Experiment gives Ba3CrS5 (hexagonal, dimerized face-sharing CrS6 chains, P-62c) an ordered moment of 1.03 μB (for Cr, 4 K, neutron powder diffraction). r²SCAN predicts that hexagonal Ba3CrS5 in P63/mcm has a maximum local magnetic moment of 2.72 μB, a volume magnetization μ0M of 0.00 T, a Fermi-level spin polarization magnitude of 0.00 % and a ferromagnetic stabilization energy relative to the lowest competing magnetic order of -35 meV per magnetic atom.
r²SCAN gives tetragonal La2Pt3CuSn4 in P-4m2 a ρ × λ (worst axis) of 22.5 ×10⁻¹⁶ Ω m².